formula; space group; case; functional; result; measured
L12 VPd3; -; -; GGA-PBEsol; atomic volume 14.2 Å^3/atom; VPd3 (I4/mmm): volume 14.34 Å³/atom (diffraction)
tetragonal ZnBeGe2N4; I-4; holes; HSE06 + SOC; "S (300 K, doping 1e+18 cm⁻³) 592 uV/K; S (300 K, doping 1e+19 cm⁻³) 395 uV/K; S (300 K, doping 1e+20 cm⁻³) 207 uV/K; S (300 K, doping 1e+21 cm⁻³) 86 uV/K"; -
monoclinic Hf3Zr2Sb2; C2/m; -; r²SCAN; "mean atoms-in-molecules (AIM) basin volume for Hf 20.2 Å^3; mean atoms-in-molecules (AIM) basin volume for Zr 18.9 Å^3; mean atoms-in-molecules (AIM) basin volume for Sb 30.2 Å^3"; -
monoclinic Fe6Zn5; C2/m; double counting: fixed, bands: pbesol, kelvin: 600; PBEsol+DMFT at 600 K with a fixed double counting; "spectral weight on magnetic ions normalised to the total at the poorer edge of the DMFT energy gap, assigned 0 if there is no gap or a broad band sets it 0.00 %; site-averaged persistent magnetic moment μ_Fe in DMFT 1.69 μ_B"; -